Calculated properties

1. sodium hexafluoroniobate (Fm-3m), using the InNbF6 cell parameters: SevenNet-0 (machine-learned potential) (remark: without LO-TO splitting) ω_max(Γ) 631 cm^-1
2. Mg2MnGa3 (R-3m): BEEF-vdW (remark: doubtful: it includes the strain energy of another functional's geometry) ΔEf -0.2 eV/atom
3. TiWZn (P4/nmm): DFT-r2SCAN average QTAIM charge of Ti 1.19 e, average QTAIM charge of W -0.70 e, average QTAIM charge of Zn -0.49 e
4. Ca3Hf3TaN8 (R-3m): DFT-r2SCAN resistivity–mean free path product along the worst axis 68.2 ×10⁻¹⁶ Ω m², current spin polarisation P -63 %
5. SrIr3 (R-3m): DFT-r2SCAN DOS(EF) 0.98 per eV per atom
6. ZnSnS3 (R-3): HSE06+D3(BJ) lowest zone-centre optic mode frequency (negative when imaginary) 59.29 cm^-1
7. Sc2ZnIn5 (Amm2): DFT-r2SCAN plasma energy ħω_p 4.46 eV, root mean square (RMS) electron velocity on the Fermi surface 6.47 ×10⁵ m/s, λ × ρ0 17.1 ×10⁻¹⁶ Ω m², minimum unscreened plasma frequency 4.31 eV, ωp,max 4.55 eV, ρλ along the most favorable axis 15.7 ×10⁻¹⁶ Ω m²
8. Co2FeAl (Fm-3m), +2.4% biaxial strain in the (110) plane: WC orbital magnetic moment of the most magnetic element 0.064 μ_B, strain energy per atom 15.25 meV atom⁻¹, average of the two in-plane principal stresses (tension taken as positive) 9.049 GPa
9. ScMgAuGa (F-43m): DFT-r2SCAN colour parameter L* 74, CIELAB a* (+ red, − green) 6, b* -10, C* 11
10. γ-gallium selenide (R3m), +0.8% [11-20] uniaxial strain: PBE0 calculated E_gap 2.4 eV [experimental value: unstrained GaSe (R3m): band gap = 2.0 eV]
11. Tl3Bi(AsO4)2 (P-3m1): DFT-HSE06 calculated E_gap 3.8 eV
12. ordered AgGa0.5Al1.5 (P21/m): DFT-r2SCAN Ag 4d contribution to N(EF) in states per eV per Ag atom 0.047, Ga 4s contribution to N(EF) in states per eV per Ga atom 0.093, Ga 4p contribution to N(EF) in states per eV per Ga atom 0.21, Al 3p contribution to N(EF) in states per eV per Al atom 0.24
13. BaLa2ZnO5(213) (I4/mcm): r2SCAN+rVV10 surface energy per unit area 1.2 J/m²
14. CrRu6Al5 (Cmmm): DFT-r2SCAN resistivity–mean free path product along the worst axis 15.1 ×10⁻¹⁶ Ω m²
15. ordered Mg0.5Zn0.5S (P-4m2), Zn_S center: r2SCAN with HSE06 band edges (remark: further charges may be stable) (+1/+2) CTL above the VBM 2.07 eV, (+1/+2) CTL below the CBM 1.74 eV, (0/+1) CTL above the VBM 2.49 eV, (0/+1) CTL below the CBM 1.31 eV, (-1/0) CTL above the VBM 3.24 eV, (-1/0) CTL below the CBM 0.56 eV
16. palladium dioxide (P63mc), absolute temperature 600 K: r2SCAN+rVV10 percentage ratio of third-order to harmonic forces under classical thermal sampling 17, percentage of the inverse lifetime of heat-carrying phonons due to four-phonon collisions 11, coherence contribution to lattice thermal conductivity in percent 0.00
17. Hf3Ni2Pt2As4 (Pm): DFT-r2SCAN resistivity–mean free path product along the worst axis 174 ×10⁻¹⁶ Ω m²
18. Au8Zn3In2 (Cmmm): DFT-r2SCAN plasma energy ħω_p 6.93 eV, root mean square (RMS) electron velocity on the Fermi surface 10.3 ×10⁵ m/s, λ × ρ0 11.1 ×10⁻¹⁶ Ω m², minimum unscreened plasma frequency 6.77 eV, ωp,max 7.10 eV, ρλ along the most favorable axis 10.4 ×10⁻¹⁶ Ω m²
19. NaDySe2 (R-3m): DFT-HSE06 (remark: 4f levels left out) calculated lowest direct bandgap 3.65 eV, calculated band gap with SOC 2.45 eV
20. Cs2Se3 (Cmc21), electrons: r2SCAN+SOC (remark: The undoped crystal's own electrons and holes change the coefficient by 10 μV/K or more up to 10¹⁸ per cm³ at 900 K, and the second set's often at heavier doping and lower temperature too. Those values hang on the gap, and on giving electrons and holes the same relaxation time. r2SCAN usually makes a gap too narrow. HSE06 gives these bands a gap of 1.63 eV) Seebeck coefficient at 600 K and a carrier concentration of 1e+18 cm⁻³ -553 μV K⁻¹, Seebeck coefficient at 600 K and a carrier concentration of 1e+19 cm⁻³ -356 μV K⁻¹, Seebeck coefficient at 600 K and a carrier concentration of 1e+20 cm⁻³ -172 μV K⁻¹, Seebeck coefficient at 600 K and a carrier concentration of 1e+21 cm⁻³ -42 μV K⁻¹
21. hexagonal FeGe (P6/mmm): DFT-r2SCAN net spin moment 1.1 μB per atom [experimental value: FeGe (B20, P213): saturation moment per atom = 0.5 μB (bulk, field-saturated helimagnet)]
22. PtOF2 (Pca21): r2SCAN+SOC (remark: The undoped crystal's own electrons and holes change the coefficient by 10 μV/K or more up to 10¹⁸ per cm³ at 600 K and up to 10²⁰ at 900 K, and the second set's often at heavier doping and lower temperature too. Those values, of which some even have their sign reversed, hang on the gap, and on giving electrons and holes the same relaxation time. r2SCAN usually makes a gap too narrow. HSE06 gives these bands a gap of 2.24 eV; The holes are so heavy that they may hop rather than move in bands, which the calculation assumes) undoped Seebeck coefficient α at 600 K (scattering rate ∝ DOS) -679 μV K⁻¹, undoped Seebeck coefficient α at 900 K (scattering rate ∝ DOS) -475 μV K⁻¹
23. CaYAgTe2Se (Cmcm): r2SCAN+rVV10 E_hull 60 meV atom⁻¹, cohesive energy (E_coh) 4.35 eV/atom, density 5.81 g/cm^3, formation energy with SOC -1.440 eV/atom
24. CdRhTeO6 (P-31c): DFT-r2SCAN saturation magnetization 0.10 T